Simulation summary

SnIn5Pt3 (#15)
functional: DFT-r2SCAN
V/N: 22 Å³/atom

Al2Ga3P2Sb3 (#160), (0001) in-plane biaxial strain of -0.5%
functional: DFT-HSE06
V/N: 25 Å³/atom

GaHgZnV (#47)
functional: PET-OMat-S (machine-learned potential)
V/N: 16 Å³/atom

Cs4Se2TeS3 (Cc), P1 order with 62% unlike pairs
functional: DFT-HSE06
V/N: 39 Å³/atom

TaC2 (#191)
functional: MS1
V/N: 9 Å³/atom

PtMg16Sr7P16 (#8)
functional: DFT-PBEsol
V/N: 23 Å³/atom

AuNaS2 (#12)
functional: DFT-PBEsol
V/N: 23 Å³/atom

L12 GaFe3
functional: DFT-r2SCAN
V/N: 12 Å³/atom
observed: volume = 12.67 Å³/atom (diffraction)